At the r²SCAN level, ErPtGa intermetallic [Pnma, no. 62] shows a mean atomic volume of 18.9 Å3/atom. According to r²SCAN, Co2Rh4Pt3 intermetallic [C2/m, no. 12] has a mean atomic volume of 13.8 Å3/atom. At the r²SCAN level, Y6Rh2O [P21/c] shows a mean atomic volume of 23.6 Å3/atom. At the r²SCAN+rVV10 level, Ba4BrPSe2 [P2/m, no. 10] shows a mean atomic volume of 36.2 Å3/atom. Experiment gives unstrained InBi (P4/nmm) a volume of 29.88 Å³/atom (diffraction). At the HSE level, InBi [P4/nmm] (+2.4% biaxial strain in the (001) plane) shows a mean atomic volume of 31.0 Å3/atom. According to MACE-MPA-0 (machine-learned potential), HNaTe [P21/m, no. 11] (remark: doubtful: it relaxed to a cell whose proportions differ from the given one's by over 8%) has a mean atomic volume of 25.9 Å3/atom. According to r²SCAN, Sc2Zn3 intermetallic [Cmcm, no. 63] has a mean atomic volume of 17.9 Å3/atom. At the GGA-PBEsol level, Y2In2AlN5 (yttrium indium aluminum nitride) [R-3m, no. 166] shows a mean atomic volume of 12.4 Å3/atom. According to r²SCAN, Mg4Zn3O7 (magnesium zinc oxide) [R3m, no. 160] (-4.5% isotropic strain within the (11-20) plane) has a mean atomic volume of 8.9 Å3/atom. According to r²SCAN, Ba2Pd3Al9 intermetallic [C2/c, no. 15] has a mean atomic volume of 19.1 Å3/atom. According to r²SCAN, MgIr2S4 (magnesium iridium sulfide) [Fd-3m, no. 227] has a mean atomic volume of 18.7 Å3/atom. According to r²SCAN, Cr23C6-type Al3B6Co20 has a mean atomic volume of 9.7 Å3/atom. At the r²SCAN level, Ta2Rh3Zn intermetallic [P-3m1, no. 164] shows a mean atomic volume of 15.0 Å3/atom. In experiments on C6H10N4O6 (C2/c), the volume is 9.65 Å³/atom (100 K, diffraction). At the r²SCAN+rVV10 level, C6H10N4O6 [C2/c, no. 15] shows a mean atomic volume of 9.3 Å3/atom. At the LDA level, HfPt4Se9Te [P3m1, no. 156] (remark: doubtful: it relaxed to a cell whose proportions differ from the given one's by over 8%) shows a mean atomic volume of 20.6 Å3/atom. At the r²SCAN level, Ti3CoNi2 intermetallic [P4/mmm, no. 123] shows a mean atomic volume of 13.4 Å3/atom. At the HSE level, chalcopyrite As2SiZn shows a mean atomic volume of 21.6 Å3/atom. At the r²SCAN level, Cs2Cr2O7 (cesium chromium oxide) [P-1, no. 2] shows a mean atomic volume of 20.2 Å3/atom. When C3Ca2K2O9 (R3) is measured, the volume is 13.15 Å³/atom (293 K, diffraction). According to r²SCAN, C3Ca2K2O9 [R3, no. 146] has a mean atomic volume of 13.2 Å3/atom. According to PET-OMat-S (machine-learned potential), TaWRu4Rh2 intermetallic [P4/mmm, no. 123] has a mean atomic volume of 14.6 Å3/atom. According to HISS, Co3Al3Si (cobalt aluminum silicide) [R-3m, no. 166] has a mean atomic volume of 12.1 Å3/atom. At the r²SCAN+U level, La2CoFeO6 [Fm-3m] shows a mean atomic volume of 11.4 Å3/atom. At the r²SCAN+U level, NaBiCoF6 (sodium bismuth cobalt fluoride) [P-31c, no. 163] shows a mean atomic volume of 14.2 Å3/atom. Experimentally, CuSc (Pm-3m) has a volume of 17.26 Å³/atom (diffraction). At the PET-OMAD-S (machine-learned potential) level, B2 CuSc shows a mean atomic volume of 16.5 Å3/atom.